Calculations on LuNi2Al3 (P6/mmm) with DFT (r2SCAN) yield a heat of formation of -0.68 eV atom⁻¹. With HSEsol, we obtain for PbP2O6 (C2/m) a volume per atom of 14.6 A^3/atom. Experimentally, PbP2O6 (P21/c) has a volume of 13.91 Å³/atom (diffraction). With GLLB-SC, we obtain for cubic InMgRhTi (F-43m, no. 216) (remark: doubtful) a m_h* (harmonic average over directions) of 0.934 m0. Calculations on a defect pair of Ge-site Si and the H interstitial in alpha-quartz GeO2 (P3121, no. 152) with hybrid DFT (HSE06) (remark: the host may rearrange around Si_Ge–H_i(-1); the host may rearrange around H_i(-1)) yield a pair binding energy for Si_Ge^0 + H_i^- -> (Si_Ge-H_i)^- (energy cost of separating the pair) of 0.00 eV. With r2SCAN+rVV10, we obtain for Fe5AsN4 (Pmm2) a mass density of 5.88 g/cm^3, an energy relative to competing phases of 60 meV atom⁻¹, a cohesive energy of the solid of 4.80 eV atom⁻¹ and a total DOS at the Fermi energy of 0.19 per eV per atom. With DFT (r2SCAN), we obtain for trigonal Ac2H2SeTe (P-3m1, no. 164) a ΔE(VB1–VB2) of 0.00 eV. With DFT (PBEsol), we obtain for the (001) surface of SrGa2Al (Pnma) (17.2 Å film) a mean density of states in a window of roughly ±0.2 eV centred on E_F of 0.331 states/eV per atom. Calculations on orthorhombic LiO4Re (Cmcm, no. 63) with hybrid DFT (HSE06) yield a computed E_g of 5.54 eV. Calculations on a neutral La-site vacancy in tetragonal AlLaSn (I41md, no. 109) (lanthanum chemical potential at its upper limit) with DFT (r2SCAN) yield a defect formation energy without geometry optimisation of 3.78 eV. Calculations on orthorhombic C12H8Br2FeN4 (Pnnm, no. 58) with r2SCAN+rVV10 yield an electron m* (∥ c) of 3.0 m0. Calculations on hexagonal Ho5Sb3(10-11) surface (P63/mcm, no. 193) (terminated by 2 Ho over Sb) with r2SCAN+rVV10 yield a work function Φ of 3.07 eV. With DFT (r2SCAN), we obtain for rhombohedral AsGa3O7 (R3m, no. 160) a band center of the strongest IR absorption of 558 1/cm, an infrared intensity I_IR of the strongest IR-active phonon of 1613 km/mol, a total IR intensity of 7121 km/mol and a highest LO frequency of the IR-active modes of 1007 1/cm. Calculations on Co3Ir (Pmmn) with DFT (r2SCAN) yield an imaginary part of the interband dielectric function at 3 eV of 19 and an imaginary part of the interband dielectric function at 5 eV of 7.0. With r2SCAN shifted to the HSE06 gap, we obtain for rhombohedral CaHfLa2O6 (R3, no. 146) a static refractive index n(0) of 1.98, an optical dielectric constant of 3.94, an index of refraction at 589 nm of 2.02, a birefringence in the long-wavelength limit of 0.050, a birefringence value (Δn) at λ = 589 nm of 0.052 and an Abbe number V_d of 41. With r2SCAN+rVV10, we obtain for cubic Ge15Si8 (Pm-3n, no. 223) a volume per atom of 24.6 A^3/atom. Calculations on K2MgZrMo4O16 (C2/m) with DFT (r2SCAN) yield an electron band mass of 1.80 m0. Calculations on Sr2CoN2 (I4/mmm) with DFT (r2SCAN) yield a heat of formation of -0.69 eV atom⁻¹. Calculations on MgBeSn2As4 (I-4) (at 600 K) with r2SCAN+rVV10 yield a median mean free path (MFP) of heat-conducting phonons of 92 nm, a thermal-conductivity-weighted median phonon group velocity of 2.2 km s⁻¹ and a median phonon lifetime (heat-carrying modes) of 37 ps. Calculations on cubic double perovskite Ba2NbO6Y ((001) biaxial strain, ε = +1.6%) with DFT (PBEsol) yield a computed E_g of 2.93 eV. In the lab, unstrained Ba2NbO6Y (Fm-3m) shows a band gap of 3.8 eV (powder, diffuse reflectance). Calculations on trigonal Cr2O3 (P321, no. 150) with r2SCAN+U yield a volume per atom of 9.7 A^3/atom. Measurements on Cr2O3 (R-3c) find a volume of 9.66 Å³/atom (diffraction). With r2SCAN+U shifted to the HSE06 gap, we obtain for wolframite-type NiO4W a refractive index at 589 nm for light polarized along b of 2.28, a principal refractive index at 589 nm (axis inclined 28° to c) of 2.38 and an index of refraction at 28° to the a-axis for a wavelength of 589 nm of 2.42. Calculations on cubic PPa2Ru6 (Fm-3m, no. 225) with DFT (r2SCAN) yield a plasma energy of 4.87 eV, a Fermi velocity v_F (rms) of 5.55 ×10⁵ m/s and a ρ_0λ product of 11.9 ×10⁻¹⁶ Ω m². With DFT (r2SCAN), we obtain for trigonal HfLaNbO6 (P-31c, no. 163) (at 300 kelvin) an ω at 50% κ_ph accumulation of 51 1/cm and an ω at 90% κ_ph accumulation of 181 1/cm. With DFT (r2SCAN), we obtain for orthorhombic MoTaW14 (Cmmm, no. 65) an electric field gradient V_zz at Ta of -1.14 ×10²¹ V/m², an electric field gradient asymmetry η at the tantalum nucleus of 0.58, a magnitude of the Ta quadrupole coupling constant of 87.4 MHz, a max. NQR freq. (Ta) of 18.1 MHz, an electric field gradient V_zz at Mo of -2.50 ×10²¹ V/m² and an electric field gradient asymmetry η at the molybdenum nucleus of 0.23.